Task: estimate the DFT (r2SCAN) result for GaScO3 (C2/c, no. 15).
Answer: ε_inf 3.86, ionic permittivity 8.77, n 1.97, linear birefringence 0.077, sub-bandgap reflectance 0.106 and electronic polarizability 6.85 Å³ per formula unit

Task: estimate the hybrid DFT (HSE06) result for ditin(II) oxide sulfate (Sn2O(SO4)) (P-421c, no. 114).
Answer: ε_inf 3.41, n 1.85, linear birefringence 0.007, sub-bandgap reflectance 0.088 and electronic polarizability 14.4 Å³ per formula unit

Q: What does DFT (r2SCAN) give for AgLaOSe (P4/nmm, no. 129)?
A: The ε_inf is 6.72, the ionic permittivity is 15.1, the n is 2.59, the linear birefringence is 0.071, the sub-bandgap reflectance is 0.196 and the electronic polarizability is 12.6 Å³ per formula unit.

Q: What does DFT (r2SCAN) give for Na3Mg6ScP6O24 (R-3c, no. 167)?
A: The ε_inf is 2.78, the wavenumber of the softest optical phonon is -21 cm-1 and the highest phonon frequency at Γ with the non-analytical term correction is 1147 cm-1.

Q: What does r²SCANh give for GaInMgO4 (P4122, no. 91)?
A: The ε_inf is 3.57, the lowest Γ-point optical vibrational wavenumber is 96 cm-1 and the highest phonon frequency at Γ with the non-analytical term correction is 721 cm-1.

Q: What does hybrid DFT (HSE06) give for Sr2SiSe4 (Ama2, no. 40)?
A: The ε_inf is 5.01, the n is 2.24, the linear birefringence is 0.060, the sub-bandgap reflectance is 0.146 and the electronic polarizability is 27.0 Å³ per formula unit.

Task: estimate the DFT (r2SCAN) result for Li2Al2Si3O10·2H2O (Fdd2, no. 43).
Answer: ε_inf 2.26, ionic permittivity 3.82, n 1.50, linear birefringence 0.010, sub-bandgap reflectance 0.040 and electronic polarizability 18.6 Å³ per formula unit

Task: estimate the hybrid DFT (HSE06) result for SiAs4Se8 (F-43m, no. 216).
Answer: ε_inf 12.3, n 3.50, linear birefringence 0.000, sub-bandgap reflectance 0.309 and electronic polarizability 61.2 Å³ per formula unit

Q: What does DFT (r2SCAN) give for double perovskite MoZnBa2O6?
A: The ε_inf is 4.93, the ionic permittivity is 33.6, the n is 2.22, the linear birefringence is 0.000, the sub-bandgap reflectance is 0.143 and the electronic polarizability is 18.1 Å³ per formula unit.

Q: What does hybrid DFT (HSE06) give for Al3BC (P63/mmc, no. 194)?
A: The ε_inf is 10.3, the n is 3.21, the linear birefringence is 0.405, the sub-bandgap reflectance is 0.276 and the electronic polarizability is 10.9 Å³ per formula unit.

Q: What does hybrid DFT (HSE06) give for FeBiBa2O6 (Fm-3m, no. 225)?
A: The ε_inf is 5.70, the n is 2.39, the linear birefringence is 0.000, the sub-bandgap reflectance is 0.168 and the electronic polarizability is 20.6 Å³ per formula unit.

Task: estimate the DFT (r2SCAN) result for rock-salt baria.
Answer: ε_inf 3.88
As measured, it has an electronic permittivity of 3.83 (rocksalt).

Task: estimate the r²SCAN and r²SCAN+rVV10 result for TbRbSe2 (R-3m, no. 166).
Answer: ε_inf 5.02, ionic permittivity 6.41, n 2.24, linear birefringence 0.274, sub-bandgap reflectance 0.146 and electronic polarizability 16.5 Å³ per formula unit

Q: What does DFT (r2SCAN) give for Sn5P6O24 (R-3, no. 148) (remark: has imaginary modes)?
A: The ε_inf is 2.93, the n is 1.71, the linear birefringence is 0.030, the sub-bandgap reflectance is 0.069, the electronic polarizability is 43.8 Å³ per formula unit and the max. polar LO freq. is 1250 cm-1.

Q: What does r²SCAN and r²SCAN+rVV10 give for Sn2CsCl5 (I4/mcm, no. 140) (remark: has imaginary modes)?
A: The ε_inf is 3.80, the n is 1.95, the linear birefringence is 0.245, the sub-bandgap reflectance is 0.104, the electronic polarizability is 27.7 Å³ per formula unit and the max. polar LO freq. is 265 cm-1.

Task: estimate the r²SCAN+U and HSE06 result for NiCr3P4O16 (Pm, no. 6).
Answer: ε_inf 4.02, ionic permittivity 3.93, n 2.00, linear birefringence 0.242, sub-bandgap reflectance 0.112 and electronic polarizability 30.9 Å³ per formula unit

Task: estimate the r²SCAN+U and HSE06 result for CrErTeO6 (P-31c, no. 163).
Answer: ε_inf 3.82, ionic permittivity 7.92, n 1.95, linear birefringence 0.158, sub-bandgap reflectance 0.104 and electronic polarizability 12.5 Å³ per formula unit

Task: estimate the r²SCAN and r²SCAN+rVV10 result for WMo2S6 (P3m1).
Answer: ε_inf 10.8, ionic permittivity 0.06, n 3.29, linear birefringence 1.484, sub-bandgap reflectance 0.285 and electronic polarizability 30.7 Å³ per formula unit

Task: estimate the hybrid DFT (HSE06) result for AuLaO (P4/nmm, no. 129).
Answer: ε_inf 13.9, n 3.73, linear birefringence 1.433, sub-bandgap reflectance 0.334 and electronic polarizability 12.0 Å³ per formula unit

Q: What does r²SCAN and r²SCAN+rVV10 give for trimagnesium diantimonide (Mg3Sb2) (P-3m1, no. 164)?
A: The ε_inf is 11.3, the ionic permittivity is 14.0, the n is 3.36, the linear birefringence is 0.215, the sub-bandgap reflectance is 0.293 and the electronic polarizability is 23.9 Å³ per formula unit.

Q: What does r²SCAN and HSE06 give for CaPdF5 (Immm) (remark: has imaginary modes)?
A: The ε_inf is 3.11, the n is 1.76, the linear birefringence is 0.548, the sub-bandgap reflectance is 0.076, the electronic polarizability is 10.7 Å³ per formula unit and the max. polar LO freq. is 678 cm-1.

Q: What does hybrid DFT (HSE06) give for tavorite-type lithium nickel fluorosulfate?
A: The ε_inf is 2.58, the n is 1.61, the linear birefringence is 0.038, the sub-bandgap reflectance is 0.054 and the electronic polarizability is 7.12 Å³ per formula unit.

Task: estimate the hybrid DFT (HSE06) result for tellurium(IV) fluoride (TeF4) (P212121, no. 19).
Answer: ε_inf 2.62, n 1.62, linear birefringence 0.115, sub-bandgap reflectance 0.056 and electronic polarizability 5.92 Å³ per formula unit

Task: estimate the r²SCAN+U and HSE06 result for VInF4 (C2/c, no. 15).
Answer: ε_inf 3.44, n 1.85, linear birefringence 0.152, sub-bandgap reflectance 0.090, electronic polarizability 9.49 Å³ per formula unit and max. polar LO freq. 631 cm-1

Q: What does r²SCAN and r²SCAN+rVV10 give for MoSe2 (P-6m2)?
A: The ε_inf is 12.3, the ionic permittivity is 0.29, the n is 3.50, the linear birefringence is 1.530, the sub-bandgap reflectance is 0.309 and the electronic polarizability is 12.0 Å³ per formula unit.
As measured, MoSe2 (2H, P63/mmc) has an electronic permittivity of 17.1 (in the basal plane, infrared reflectivity) and a refractive index of 3.26 (at 400 nm, Kramers-Kronig reflectivity). As measured, MoSe2 (layered, uniaxial, P63/mmc) has a size of the birefringence of 1.44 (at 1550 nm, optically negative, spectroscopic ellipsometry).

Q: What does hybrid DFT (HSE06) give for Cr3NaO8 (C2/m, no. 12)?
A: The ε_inf is 3.90, the n is 1.97, the linear birefringence is 0.251, the sub-bandgap reflectance is 0.107 and the electronic polarizability is 18.4 Å³ per formula unit.

Q: What does r²SCAN and HSE06 give for OsLiF6 (R-3, no. 148)?
A: The ε_inf is 2.33, the ionic permittivity is 3.03, the n is 1.53, the linear birefringence is 0.003, the sub-bandgap reflectance is 0.043 and the electronic polarizability is 7.33 Å³ per formula unit.

Q: What does hybrid DFT (HSE06) give for rock-salt manganese monoselenide?
A: The ε_inf is 8.06, the n is 2.84, the linear birefringence is 0.000, the sub-bandgap reflectance is 0.230 and the electronic polarizability is 6.68 Å³ per formula unit.
Measurements on it find an electronic permittivity of 8 (α, between 0.1 and 1.0 eV, infrared reflectivity dispersion analysis) and a refractive index of 2.697 (cubic).

Q: What does DFT (r2SCAN) give for BaB12H12 (P31c)?
A: The ε_inf is 2.82, the ionic permittivity is 1.47, the n is 1.68, the linear birefringence is 0.007, the sub-bandgap reflectance is 0.064 and the electronic polarizability is 24.4 Å³ per formula unit.

Task: estimate the r²SCAN and r²SCAN+rVV10 result for GeTeSe (P1, no. 1).
Answer: ε_inf 13.0, ionic permittivity 3.97, n 3.61, linear birefringence 0.843, sub-bandgap reflectance 0.320 and electronic polarizability 17.3 Å³ per formula unit

Q: What does hybrid DFT (HSE06) give for Sr2NiSe2O6Cl2 (P21/c, no. 14)?
A: The ε_inf is 3.29, the n is 1.81, the linear birefringence is 0.090, the sub-bandgap reflectance is 0.084 and the electronic polarizability is 21.8 Å³ per formula unit.

Task: estimate the DFT (r2SCAN) result for Ga5As2PS3 (Pmm2, no. 25).
Answer: ε_inf 7.61, ionic permittivity 3.17, n 2.76, linear birefringence 0.076, sub-bandgap reflectance 0.219 and electronic polarizability 40.4 Å³ per formula unit